Calculations on U$_2$H$_2$IBr$_3$ in #156 with r²SCAN+rVV10 yield a total magnetic moment per atom of 0.00 μB/atom.
Calculations on FeIn in #191 with DFT (PBEsol) yield a total magnetic moment per atom of 0.94 μB/atom.
Calculations on a (110)-oriented Zr$_2$CrZn surface in #123 (9.2 Å thin film) with DFT (PBEsol) yield a total magnetic moment per atom of 0.33 μB/atom.
Calculations on La3RuSn in Pnma with r2SCAN meta-GGA yield a total magnetic moment per atom of 0.00 μB/atom.
Calculations on BiFeSbO6 in P312 with r²SCAN+U yield a total magnetic moment per atom of 0.47 μB/atom.
With MVS, we obtain for C$_{12}$H$_{24}$MnN$_6$O$_2$S$_4$ in #14 a total magnetic moment per atom of 0.10 μB/atom.
With HISS, we obtain for BaSrZrMnO6 in F-43m (spins parallel) a total magnetic moment per atom of 0.30 μB/atom.
With rMS-RPBEl, we obtain for Ni4Pt4Cu in I4/mmm (+3% biaxial strain in the (110) plane) a total magnetic moment per atom of 0.50 μB/atom.
With r2SCAN meta-GGA, we obtain for Ca2Cu6P5 in I4/mmm a total magnetic moment per atom of 0.00 μB/atom.
With r2SCAN meta-GGA, we obtain for CsRb$_2$Au$_7$ in #38 a total magnetic moment per atom of 0.00 μB/atom.
With r2SCAN meta-GGA, we obtain for Cu$_4$IrO$_4$ in #69 a total magnetic moment per atom of 0.00 μB/atom.
Calculations on Sc$_3$WO$_6$ in #148 with r²SCAN+U yield a total magnetic moment per atom of 0.00 μB/atom.
With PBEsol+SOC, we obtain for Ni2GeO4 in Fd-3m (+2% biaxial strain in the (001) plane) a total magnetic moment per atom of 0.57 μB/atom.
Calculations on Ti$_3$Co$_5$ in #65 with BEEF-vdW yield a total magnetic moment per atom of 0.10 μB/atom.
Calculations on ThAg6F12 in #148 with r2SCAN meta-GGA yield a total magnetic moment per atom of 0.11 μB/atom.
Calculations on Fe$_3$B in #62 (under uniaxial strain of +1.5% in the [001] direction, other dimensions fixed) with HSE06 hybrid DFT yield a total magnetic moment per atom of 2.01 μB/atom.
Calculations on CsCl-type FeAl with WC yield a total magnetic moment per atom of 0.35 μB/atom.
With DFT-LDA, we obtain for Cr$_3$GaHfSe$_8$ in #160 (moments aligned ↑↑↓) a total magnetic moment per atom of 0.23 μB/atom.
Calculations on C15H13Cl3EuN3O in P-1 with r²SCAN+rVV10 yield a total magnetic moment per atom of 0.17 μB/atom.
With r2SCAN meta-GGA, we obtain for Al$_5$As$_3$Se$_3$ in #25 a total magnetic moment per atom of 0.00 μB/atom.
Calculations on BaGe$_2$NbN$_5$ in #19 with r²SCAN+rVV10 yield a total magnetic moment per atom of 0.00 μB/atom.
Calculations on hcp Fe with r2SCAN meta-GGA yield a total magnetic moment per atom of 2.77 μB/atom. In the lab, Fe (Im-3m) shows a saturation moment per atom of 2.22 μB (magnetization).
With r2SCAN meta-GGA, we obtain for UAs$_2$ in #129 a total magnetic moment per atom of 0.00 μB/atom.
Calculations on Fe$_2$CoNi$_4$ in #44 with HISS yield a total magnetic moment per atom of 1.58 μB/atom.